Q: What does r2SCAN+SOC give for CB electrons in CuBaAs (P-6m2, hexagonal) (remark: The undoped crystal's own electrons and holes change the coefficient by 10 μV/K or more up to 10¹⁹ per cm³ at 300 K, up to 10²⁰ at 600 K and up to 10²¹ at 900 K, and the second set's often at heavier doping and lower temperature too. Those values, of which some even have their sign reversed, hang on the gap, and on giving electrons and holes the same relaxation time. r2SCAN usually makes a gap too narrow. HSE06 gives these bands a gap of 0.55 eV)?
A: The maximum S²σ/τ at 300 K is 46 ×10¹⁰ W/(m K² s), the maximum S²σ/τ at 600 K is 81 ×10¹⁰ W/(m K² s) and the maximum S²σ/τ at 900 K is 87 ×10¹⁰ W/(m K² s).

Task: estimate the r2SCAN result for GaCr2C (R-3m, rhombohedral).
Answer: electric field gradient (EFG) Vzz at chromium nuclei 1.41 ×10²¹ V/m², (Vxx − Vyy)/Vzz at the Cr site 0.00, magnitude of the Cr quadrupole coupling constant 5.13 MHz, highest-frequency Cr NQR line 2.56 MHz, electric field gradient (EFG) Vzz at gallium nuclei -15.1 ×10²¹ V/m² and (Vxx − Vyy)/Vzz at the Ga site 0.00

Task: estimate the r2SCAN+U result for Ni2ZnO4 (I41/amd, tetragonal).
Answer: shear modulus of elasticity 69.3 GPa, elastic modulus (E) 184 GPa, Poisson ratio 0.33, volumetric mass density 5.93 g/cm3, bulk modulus −V(∂P/∂V) 182 GPa and universal anisotropy index A^U 0.74

Task: estimate the r2SCAN result for Ba3GeO5 (R3m, rhombohedral).
Answer: m*_DOS (electrons) 0.43 m0, effective conduction band density of states (300 K) 7.1e+18 cm⁻³, CB1–CB2 separation 1.06 eV, effective mass of a hole (m*h) 6.5 m0, hole density-of-states effective mass 9.5 m0 and effective density of states at the valence band edge at 300 K 7.3e+20 cm⁻³

Q: What does r2SCAN+U give for In2NpBr4Cl2 (C2/m)?
A: The magnetic moment at the Np site is 2.90 μ_B.

Q: What does PET-OMAD-S (machine-learned potential) give for GaMg2Zr (I4/mmm, tetragonal)?
A: The softest optical mode frequency at q = 0 (negative if unstable) is 66.00 cm⁻¹.

Q: What does r2SCAN give for Sc4NiRh2 (R-3m)?
A: The bare intraband plasma frequency ħω_p is 4.09 eV, the lowest plasmon energy is 11.08 eV, the plasmonic figure of merit −ε′/ε″ at 633 nm is 0.39, the solar absorptance of an opaque sample is 45 %, the light transmittance τv of a 10 nm layer is 39 % and the width of the hyperbolic frequency range is 0.00 eV.

Q: What does LDA give for the (110) surface of IrCoPtAl (P4mm) (7.8 Å film)?
A: The average DOS within approximately ±0.2 eV of the Fermi level is 1.077 states/eV per atom, the spin polarisation of the electronic states near the Fermi level is -55.66 % and the maximum spin magnetic moment on a single atom is 1.891 μ_B.

Task: estimate the r2SCAN result for KSi2BO6 (P212121).
Answer: magnitude of the B quadrupole coupling constant 0.093 MHz and highest-frequency B NQR line 0.050 MHz

Q: What does HSE06 give for Au2AgZn4 (R-3m)?
A: The computed band-gap energy is 0.0 eV.

Q: What does r2SCAN give for ScAuBa2O6 (Fm-3m, cubic)?
A: The elastic constant C11 is 274 GPa, the elastic constant C12 is 89.3 GPa and the elastic constant C44 is 87.4 GPa.

Q: What does r2SCANh give for Y3LaH6 (R-3m, rhombohedral) (remark: the crystal is unstable)?
A: The H2 release energy is 1.20 eV per molecule.

Q: What does r2SCAN+rVV10 give for Fr4CmO4 (C2/m, monoclinic)?
A: The convex hull distance ΔE_hull is 0.0 meV per atom, the volumetric mass density is 8.60 g/cm3, the M_tot is 0.00 μB per formula unit and the heat of formation with spin-orbit effects included is -1.877 eV atom⁻¹.

Task: estimate the r2SCAN result for Pd4TiSc3 (I4/mmm, tetragonal).
Answer: shortest Sc–Pd bond length 2.78 angstrom and shortest Ti–Pd bond length 2.78 angstrom

Task: estimate the SevenNet-0 (machine-learned potential) result for CoSb3Se3S5 (Cm) (remark: doubtful: it includes the strain energy of another functional's geometry).
Answer: formation energy from the elements -0.1 eV atom⁻¹

Task: estimate the r2SCAN result for Y4MgZn5 (P4/mmm).
Answer: ρλ product along the least favorable axis 23.4 ×10⁻¹⁶ Ω m²

Q: What does r2SCAN with HSE06 band edges give for Al at the Mg position (AlMg) in MgMoO4·H2O (P-1, triclinic) (under the most favorable growth conditions for the defect) (remark: further charges may be stable)?
A: The defect formation enthalpy with the Fermi energy at midgap is 0.01 eV.

Q: What does r2SCAN+DMFT at 600 K with U = 8.5 eV, J = 0.93 eV and a fixed double counting, paramagnetic give for Tc3P (I-42m, tetragonal) (u: 8.5, j: 0.93, double counting: fixed, bands: r2scan, kelvin: 600)?
A: The DMFT bandgap Eg in the PM phase is 0.0 eV, the m*/m_band (DMFT) is 1.37, the DMFT-calculated electronic heat capacity coefficient per f.u. is 7.5 mJ/(mol K²), the largest PM-state long-lived site magnetic moment along one axis calculated with DMFT is 0.18 μ_B and the largest unscreened (instantaneous) local moment along one axis within DMFT is 1.93 μ_B.

Task: estimate the r2SCAN+rVV10 result for RhTl2LiBr6 (P-3m1, trigonal).
Answer: energy separation ΔE to the next valence band 0.00 eV

Q: What does r2SCAN give for Se at the S position complexed with F at the S position (SeS–FS) in 2H-MoS2 (P63/mmc, hexagonal) (remark: F_S–Se_S(0) has its parts in two layers; F_S–Se_S(-1) has its parts in two layers)?
A: The charge-state transition level (0/-1) referenced to the VBM is 1.03 eV.

Q: What does HSE06 give for Y on Zr's site next to a vacancy of O in ZrSiO4 (I41/amd)?
A: The metastable charge-state transition level (+1/0) referenced to the VBM is 3.95 eV, the metastable charge-state transition level (+1/0) under the CBM is 2.50 eV, the metastable charge-state transition level (0/-1) referenced to the VBM is 3.39 eV and the metastable charge-state transition level (0/-1) under the CBM is 3.07 eV.

Q: What does DSH give for delafossite CuScO2 (R-3m, rhombohedral)?
A: The computed largest Eg near the Fermi energy is 4.530 eV and the computed HOMO-LUMO energy gap ΔEHL is 4.530 eV.
In the lab, it shows an optical gap of 3.88 eV (3-layer polytype, powder, UV-vis absorption spectra).

Q: What does r2SCAN give for the neutral Ru vacancy (VRu) in Ga3RuY (Pm-3m, cubic) (at the Ru-rich extreme)?
A: The formation energy before geometry optimization is 2.33 eV and the change in net magnetisation is 0.0 μ_B.

Q: What does r2SCAN give for Cs2ZrMo3O12 (C2/c)?
A: The electron effective mass m* is 2.10 m0.

Q: What does vdW-DF3-opt2 give for AlB2-type ZrB2?
A: The elastic constant C33 is 439 GPa, the elastic constant C44 is 257 GPa and the elastic constant C66 is 254 GPa.
In experiments on it, the C33 is 436 GPa (single crystal, 300 K, rectangular parallelepiped resonance), the C44 is 247.5 GPa (single crystal, 300 K) and the C66 is 255.4 GPa (single crystal, 300 K, rectangular parallelepiped resonance).

Q: What does r2SCAN+SOC give for AlOsFeNb (F-43m, cubic)?
A: The ΔSO is 0.006 eV, the valence-band spin splitting is 3 meV and the conduction band spin-splitting energy is 0.00 meV.

Task: estimate the HSE06 result for Mg2Al3CrS8 (R-3m).
Answer: phonon MFP at 50% of cumulative κL at 300 K from the HSE06 Boltzmann transport equation 89.2 nm and 4ph share of the total scattering rate of heat-carrying phonons at 300 K (HSE06 phonon BTE) 3.9 %

Task: estimate the r2SCAN+rVV10 result for C19H17NaO19Zn3 (P1, triclinic).
Answer: convex hull distance ΔE_hull 118 meV per atom, cohesive energy per atom 5.03 eV atom⁻¹ and volumetric mass density 2.22 g/cm3

Q: What does r2SCAN give for Ga2ZnCoCa (P4/mmm, tetragonal)?
A: The per-atom electron population of the occupied Ga(4p) states is 2.6 and the DOS-weighted average of E − EF over occupied Ga 4p states is -2.89 eV.

Q: What does r2SCAN+rVV10 give for Pt3Bi4 (C2/m)?
A: The ρλ product along the least favorable axis is 21.9 ×10⁻¹⁶ Ω m².

Q: What does r2SCAN give for SrCmAtO6 (P-31c, trigonal)?
A: The splitting between the top valence band and the next same-spin band is 0.00 eV.

Q: What does r2SCAN give for a TiAl3 contact on Ge(110)?
A: The interface energy E_int is 0.92 J m-2.